vdW-DF2 run on MgFe₂O₄ [#74] (remark: without LO-TO splitting) finished: ω_max(Γ) = 584 1/cm
PBEsol run on ZrTi2AlIn2 [I4/mmm] (remark: without LO-TO splitting) finished: ω_max(Γ) = 318 1/cm
PBEsol run on MgV2Ga4 [I4/mmm] (remark: without LO-TO splitting) finished: ω_max(Γ) = 298 1/cm
r2SCAN run on chalcopyrite ZnGeP₂ (remark: without LO-TO splitting) finished: ω_max(Γ) = 394 1/cm [measured: highest zone-centre phonon 399 cm⁻¹ (optical phonon spectroscopy)]
PET-MAD-S 1.6 (machine-learned potential) run on Al₅N₂AsSb₂ [#8] (remark: without LO-TO splitting) finished: ω_max(Γ) = 655 1/cm
PBEsol run on FeIr₂Mg₃ [#123] (remark: not the ground state; without LO-TO splitting) finished: ω_max(Γ) = 358 1/cm
MACE-MPA-0 (machine-learned potential) run on TiRu₅Si₄ [#123] (remark: without LO-TO splitting) finished: ω_max(Γ) = 403 1/cm
r2SCAN run on Hf₂Pt₃ [#139] (remark: has imaginary modes; without LO-TO splitting) finished: ω_max(Γ) = 171 1/cm